Q: What does EV93 give for CaGa4O7 (C2/c)?
A: The electron effective mass m* is 0.39 m₀.

Q: What does LDA (VWN) give for Pd2Si2U (I4/mmm, no. 139)?
A: The DOS within ~0.4 eV of E_F is 1.555 states/eV per atom and the highest spin moment of any atom is 1.807 μB.
As measured, it has an ordered moment of 2.3 μB (for U).

Task: estimate the SCAN result for NiZn (R-3m, no. 166).
Answer: DOS within ~0.2 eV of E_F 0.686 states/eV per atom

Q: What does HSE12 give for BeTe2Zn (Pna2_1, no. 33) (remark: doubtful)?
A: The electron effective mass m* is 0.35 m₀.

Task: estimate the diffusion Monte Carlo on cohesion (with LDA's fixed nodes) result for chalcopyrite MgP2Si.
Answer: DMC cohesive energy 3.777 eV atom⁻¹

Task: estimate the r2SCAN+U result for MgO3V (Cmcm, no. 63).
Answer: G-modulus 37 GPa and modulus of elasticity in tension 100 GPa

Q: What does r2SCAN with HSE06 band edges give for Si(001) contacted by Ni3Si, with Cl segregated at the interface (remark: this method failed its lab check)?
A: The electron barrier height is 0.75 eV and the hole barrier height is 0.37 eV.

Q: What does r2SCAN give for C3Ga3Nb2Ta4 (C2/c, no. 15)?
A: The number of 5d electrons per tantalum atom in filled states is 3.9, the Ta 5d-band center vs. E_F (occupied states) is -3.63 eV, the number of 4d electrons per niobium atom in filled states is 4.1, the Nb 4d-band center vs. E_F (occupied states) is -3.43 eV, the number of 4s electrons per gallium atom in filled states is 1.1 and the Ga 4s-band center vs. E_F (occupied states) is -6.79 eV.

Q: What does PBEsol give for Rb2AuAgTe2 (C2/m) (on the lattice of Rb2AuAgSe2)?
A: The static dielectric constant ε_0 is 8.1.

Q: What does HISS give for rhombohedral BiFeO3 (R3c) (-1% biaxial strain in the (11-20) plane)?
A: The computed band gap is 4.19 eV.

Q: What does r2SCAN give for Al8Y3Zn3 (Immm, no. 71)?
A: The number of 4d electrons per yttrium atom in filled states is 2.5, the Y 4d-band center vs. E_F (occupied states) is -2.21 eV, the number of 3d electrons per zinc atom in filled states is 9.9, the Zn 3d-band center vs. E_F (occupied states) is -7.91 eV, the number of 3p electrons per aluminum atom in filled states is 2.4 and the Al 3p-band center vs. E_F (occupied states) is -3.49 eV.

Task: estimate the r2SCAN-L result for C2TiV (R-3m, no. 166).
Answer: bulk resistivity × MFP, basal plane 10.70 10⁻¹⁶ Ω m² and bulk resistivity × MFP, c direction 9.704 10⁻¹⁶ Ω m²

Q: What does HSE06 give for the Se(Mo) defect in Mo2SSe3 (P3m1, no. 156) (1b site (1/3, 2/3, 0.49)) (remark: further charges may be stable)?
A: The E(0/1-) - E_VBM is 0.79 eV and the E_CBM - E(0/1-) is 0.43 eV.

Task: estimate the r2SCAN+D3 result for a-Ga–Ge–S (7 at.% Ga, 9 at.% Ge and 84 at.% S) (remark: a learned potential made the glass).
Answer: formation energy -0.119 eV atom⁻¹

Q: What does r2SCAN give for SrRuZn2Ga (P4/mmm)?
A: The density of states at the Fermi level is 0.32 per eV per atom.

Q: What does r2SCAN give for Fe2P2Zr (P-3m1, no. 164)?
A: The unscreened intraband plasma energy is 2.62 eV, the energy of the lowest plasmon mode is 20.11 eV, the total solar absorptance of an opaque surface is 48 %, the VLT (10 nm film) is 31 % and the average interband dielectric loss factor ε″ over the 800–2500 nm band is 33.

Task: estimate the r2SCAN+U result for the Ba2CoLa2O12Te2 (01-12) surface (R-3, no. 148) (LaO-terminated, with O beneath, from the bulk band edges).
Answer: VBM depth below vacuum 5.04 eV

Q: What does r2SCAN give for CoCu2Zr3 (Cmmm, no. 65)?
A: The reflectivity (450 nm) is 42 %, the reflectivity (550 nm) is 47 %, the reflectivity (633 nm) is 51 % and the reflectivity (650 nm) is 52 %.

Q: What does r2SCAN give for MgNb2O6 (C2/m, no. 12)?
A: The cell volume per atom is 12.4 Å3/atom.
When MgNb2O6 (Pbcn) is measured, the volume is 11.31 Å³/atom (diffraction).

Task: estimate the r2SCAN+rVV10 result for Cu2Te4W (P-42m, no. 111) (T = 300 K).
Answer: cubic force at classical thermal amplitudes (% of harmonic) 19, 100 × τ_4ph⁻¹/τ_total⁻¹ for heat-carrying modes 9 and off-diagonal contribution to lattice thermal conductivity in percent 1

Task: estimate the HSE06 result for GdMoO5 (P21/c).
Answer: electronic contribution to the dielectric constant 3.48, n 1.87, optical birefringence 0.042, normal-incidence reflectance below the band gap 0.091 and electronic polarizability α_e 11.2 Å³ per formula unit

Task: estimate the r2SCAN result for GeZr (Pnma, no. 62).
Answer: cell volume per atom 18.8 Å3/atom

Q: What does r2SCAN+rVV10 give for the cubic LaMg(100)/cubic BaNbO3(100) interface?
A: The W_sep is 3.00 J m⁻², the closest atomic contact across the interface is 2.63 Å and the contact potential difference V_CPD is 0.03 eV.

Task: estimate the HSE06 result for the V(Sb)^0 defect in Th3P4-type Sb4Th3 (Sb-rich limit, 28-atom supercell) (remark: doubtful: it includes the strain energy of another functional's geometry).
Answer: energy of formation 3.03 eV